Calculated properties

| Crystal | Symmetry | Case | experiment | Theory | Remark | Calculated band gap [eV] |
|---|---|---|---|---|---|---|
| TlAg2YBr6 | R3 | - | - | r2SCAN+rVV10 | - | 2.74 |
| tetragonal PtB | I4/mmm | - | - | LDA | - | 0.00 |
| Bi12SiO20 | I23 | on the r2SCAN structure | band gap = 3.16 eV (powder, diffuse reflectance UV-vis absorption edge) | G0W0 from r2SCAN | - | 3.85 |
| CsCoBr3 | P63/mmc | - | - | HSE06 | - | 2.61 |
| monoclinic BaMnGaF<sub>7</sub> | C2/c | - | - | HSE06 | - | 5.25 |
| tetragonal CuInTe<sub>2</sub> | I-42d | uniaxial strain ε = -2% along [100] | unstrained CuInTe2 (I-42d): band gap = 1.0 eV | SCAN+rVV10 | - | 0.21 |
| K3ThF7 | Cm, #8 | - | - | HSE06 | - | 8.17 |
| RbLi2InBr6 | R-3, #148 | - | - | HSE06 | - | 4.14 |
| tetragonal ordered Y<sub>4</sub>Sn<sub>2.5</sub>Ge<sub>0.5</sub> | I-4 | - | - | r2SCAN | - | 0.00 |
| RaAu2Br6 | Immm | - | - | HSE06 | doubtful: it relaxed to a cell whose proportions differ from the given one's by over 8% | 0.00 |
| Cd4ZnSTe4 | R3m | - | - | GW (G0W0 from r2SCAN) | - | 1.24 |
| MoIr | Pnma | - | MoIr (Pmma): band gap = 0 eV (a metal, no gap) | r2SCAN | - | 0.00 |